r2SCAN+D4 gives rock-salt NTb a V/N of 14.8 Å3/atom. In experiments on it, the volume is 15.01 Å³/atom (diffraction).
r2SCAN+rVV10 predicts that the (100) surface of GeHfSe3 [Pnma, no. 62] has an E_surf of 0.25 J/m^2.
r2SCAN+U gives CeNi(BO3)2 [R-3] a calculated energy gap of 1.53 eV.
r2SCAN+SOC predicts that negative charge carriers (e⁻) in KC6O3NH2Cl2 [P-1, no. 2] (remark: The undoped crystal's own electrons and holes change the coefficient by 10 μV/K or more up to 10¹⁸ per cm³ at 900 K, and the second set's often at heavier doping and lower temperature too. Those values hang on the gap, and on giving electrons and holes the same relaxation time. r2SCAN usually makes a gap too narrow. HSE06 gives these bands a gap of 2.19 eV; The electrons are so heavy that they may hop rather than move in bands, which the calculation assumes) has a Seebeck coefficient α for a doping density of 1e+18/cm³ at 600 K of -754 uV/K, a Seebeck coefficient α for a doping density of 1e+19/cm³ at 600 K of -556 uV/K, a Seebeck coefficient α for a doping density of 1e+20/cm³ at 600 K of -357 uV/K and a Seebeck coefficient α for a doping density of 1e+21/cm³ at 600 K of -157 uV/K.
a calculation of effective masses (r2SCAN on HSE06's structure, without spin-orbit coupling) predicts that Be2MgSe3 [Cc, no. 9] has an energy separation between the CBM and the opposite-spin conduction band edge of 0.00 eV, a splitting between the lowest and next conduction bands at the conduction band minimum of 1.57 eV, a minimum energy spacing between the highest and second-highest valence bands near the band edge of 0.01 eV, an effective hole mass m_h* along the direction of smallest mass of 0.40 m0, a maximum eigenvalue of the hole effective-mass tensor of 1.58 m0 and a magnitude of the exchange splitting of the valence band edge of 0.00 eV.
r2SCAN meta-GGA gives AuCuIn2S4 [Fmm2, no. 42] (remark: signs depend on the cell's orientation) a bare electronic contribution to r42 of -1.73 pm/V, a bare electronic contribution to r33 of -1.55 pm/V, a bare electronic contribution to r51 of 2.47 pm/V, a bare electronic contribution to r23 of -2.02 pm/V and a bare electronic contribution to r13 of 2.38 pm/V.
r2SCAN with HSE06 band edges predicts that Sr on In's site in Sr2InTaO6 [P21/c] (remark: further charges may be stable) has an E_ZPL (electron capture, initial charge 0) of 4.72 eV, an E_rel (e⁻ capture at q = 0) of 1.50 eV, an average phonon energy ⟨ħω⟩ for electron trapping at a defect of charge 0 of 53 meV, a lower bound on the Huang–Rhys factor S for electron capture in charge state 0 of 28.2, a classical nonradiative multiphonon (NMP) barrier for electron capture in charge state 0 of 1.72 eV and a vertical emission energy for radiative electron capture by the 0 state of 3.21 eV.
rVV10 predicts that a freestanding sheet of C6FeN6Sn2 [P-3, no. 147] (1-layer slab) has a cleaving energy of 0.47 J/m^2.
r2SCAN meta-GGA predicts that Hf4NbRh3 [Pmmm] has a σ_abs/V for a small spherical nanoparticle in water at λ = 400–700 nm of 16 μm²/μm³ and a σ_abs/V for a small spherical nanoparticle in water at λ = 700–1350 nm of 4.2 μm²/μm³.
r2SCAN meta-GGA predicts that Ga5IrRh4 [P4/mmm, no. 123] has a reflectance at 450 nm of 47 %, a reflectance at 550 nm of 46 %, a reflectance at 633 nm of 44 % and a reflectance at 650 nm of 44 %.
vdW-DF-cx predicts that ordered Ta0.5Nb0.5Co3 [Fm-3m, no. 225] ((110) plane strained biaxially by +3%, remaining dimensions unchanged) has a DOS near E_F (about ±0.2 eV) of 1.096 states/eV per atom, an energy relative to the unstrained structure of 37.21 meV atom⁻¹ and a direction-averaged in-plane stress σ_ip (positive for tension) of 16.32 GPa.
r2SCAN meta-GGA predicts that the (112) surface of CdMg6O8Zn [P4/mmm, no. 123] has an E_surf of 2.16 J/m^2.
PET-OMAD-S (machine-learned potential) predicts that RhSn [P63/mmc] has a softest optical mode frequency at q = 0 (negative if unstable) of 145.5 cm^-1.
GGA-PBEsol predicts that HKP [P1, no. 1] has a bulk elastic modulus of 11 GPa.
r2SCAN+rVV10 predicts that Ge2Ta [P3_212, no. 153] has a DOS near E_F (about ±0.4 eV) of 0.301 states/eV per atom.
r2SCAN meta-GGA predicts that Ba5Ag6 [Cmmm] has an interband ε_2 at 0.5 eV of 42, an interband ε_2 at 0.75 eV of 28, an interband ε_2 at 1 eV of 26, an interband ε_2 at 1.25 eV of 24, an interband ε_2 at 1.5 eV of 15 and an interband ε_2 at 2 eV of 11.
r2SCAN meta-GGA gives Ba3Nb4O15Ti [Pc, no. 7] an effective mass of electrons along the crystallographic a axis of 0.56 m0, an electron mass parallel to the c-axis of 4.7 m0 and a conduction-band effective mass along b of 6.4 m0.
HSE06 hybrid DFT predicts that MgO3Si [P-1, no. 2] has a calculated lowest direct bandgap of 6.37 eV. As measured, MgO3Si (enstatite, Pbca) has a band gap of 8.8 eV (300 K, normal-incidence specular reflectance).
r2SCAN meta-GGA predicts that OSbYZn [P4/nmm, no. 129] has an electron mass m* in the basal (ab) plane of 0.85 m0 and an electron mass parallel to the c-axis of 1.3 m0.
r2SCAN meta-GGA predicts that Au4Ba3Ca2Zn2 [P-3m1, no. 164] (remark: metallic, and in good metals electrons carry most of the heat) has a B/G of 3.24, a speed of longitudinal sound waves of 2.71 km s⁻¹, a transverse wave speed c_T of 1.27 km s⁻¹, an average elastic wave velocity v_m of 1.43 km s⁻¹, a Debye temperature θ_D of 136 K and a minimum lattice thermal conductivity κ_min of 0.30 W m⁻¹ K⁻¹.
HSE06 hybrid DFT predicts that TiCr2 [Fd-3m] (+0.5% uniaxial strain along [111]) has a softest optical mode frequency at q = 0 (negative if unstable) of 241.6 cm^-1.
r2SCAN meta-GGA gives Ni3S8Ta2 [Pbam, no. 55] (temperature: 600 K) an a-axis lattice thermal conductivity of 3.3 W m⁻¹ K⁻¹, a κ_L along b of 2.3 W m⁻¹ K⁻¹ and a LTC along the c-axis of 17 W m⁻¹ K⁻¹.
HSE06 hybrid DFT gives Co(Zn) in Cd2Te3Zn [Cc, no. 9] a charge-state transition level (0/-) referenced to the VBM of 1.63 eV and a charge-state transition level (0/-) under the CBM of 0.13 eV.
CHGNet 0.3.0+D3(BJ) (machine-learned potential) gives As2K2Sn [Ibam, no. 72] (-0.8% [010] uniaxial strain) an energy relative to the unstrained structure of 0.110 meV atom⁻¹ and a σ (uniaxial, tension positive) of -0.143 GPa.